DFT results

formula	symmetry	case	functional	remark	net spin moment [μ_B/atom]	lab value
PbSbPS	R3m, No. 160	-	r2SCAN	-	0.00	-
SrLaCuS3	Cmcm	-	r2SCAN	-	0.00	-
Mn2MgNa2P2F2	I4/mmm, No. 139	-	r2SCAN	-	0.00	-
RuNi	Pm-3m, No. 221	at the lattice parameters of NiFe	LDA	-	0.00	-
BaFe2P2O7F2	Pmmn, No. 59	-	r2SCAN+U	-	0.00	-
Fe6Sr4O13	Iba2, No. 45	-	HSE06	-	0.00	-
Mo3TiB4	Amm2, No. 38	-	r2SCAN	-	0.00	-
SrNi5	Cmcm	-	r2SCAN	-	0.47	-
ReCeK2O6	P4mm, No. 99	-	r2SCAN+U	-	0.00	-
C20H32Cl2MnN4O12	P-1	-	r2SCAN+rVV10	-	0.07	-
PdBaBN	P4/nmm, No. 129	-	r2SCAN	-	0.00	-
ZnCa3P	Pnma, No. 62	-	r2SCAN+rVV10	-	0.00	-
ordered Ge0.125Si0.875	P-43m, No. 215	-	r2SCANh	-	0.00	-
Cu2Ba	P6/mmm, No. 191	-	r2SCAN+rVV10	-	0.00	-
Mg3FeAl8Si10O36	C2	-	r2SCAN+U	-	0.07	-
BaPbSn	P63mc	-	r2SCAN+rVV10	-	0.00	-
Rb2Te5	C2/m	-	r2SCAN+rVV10	-	0.00	-
Mn9Fe11Ge12	C2/m	-	r2SCAN	-	0.66	-
FeUSi	Pnma, No. 62	-	r2SCAN	the magnetic order is undecided	0.18	-
tetrataenite (FeNi)	-	under uniaxial strain of -1.5% in the [100] direction	LDA	-	1.42	unstrained FeNi (alloy, Fm-3m): saturation moment per atom = 1.64 μB (magnetic induction)
Zn4Pt5Co	P4/mmm, No. 123	(001)-plane biaxial strain: +0.5%	PBEsol	-	0.24	-
Ga2TeF4	P2_1/m, No. 11	-	r2SCAN+rVV10	-	0.00	-
Sc3AlO6	R-3	-	r2SCAN	-	0.00	-
GeV2O6	P-1, No. 2	-	r2SCAN	-	0.22	-
Hf2Ti6MnB18	R-3m	-	r2SCAN	-	0.13	-
Mg3Sr3Te2O12	Ia-3d, No. 230	-	r2SCAN+rVV10	-	0.00	-
CsSrFe3O6	P21	-	HSE06	-	0.00	-
stannite InMn2CuSe4	-	(001)-plane biaxial strain: -1.5%	LDA	-	0.00	-
CoMg14Y	Pm, No. 6	-	r2SCAN	-	0.00	-
AlY5Te4	I4/m, No. 87	-	r2SCAN	-	0.00	-
Ba6P3S	P2_1/c, No. 14	-	r2SCAN+rVV10	-	0.10	-
TaInTl2Se4	I-42m, No. 121	-	r2SCAN+rVV10	-	0.00	-